DFT results

We ran HISS on Si [Ia-3] and found that its volume per atom is 18.1 Å3/atom. As measured, it has a volume of 18.26 Å³/atom (diffraction).

We ran PBEsol+U, of the electrons alone, at long wavelengths on MnZrF6·5H2O [C2] and found that its double refraction is 0.033 and its refraction index is 1.542.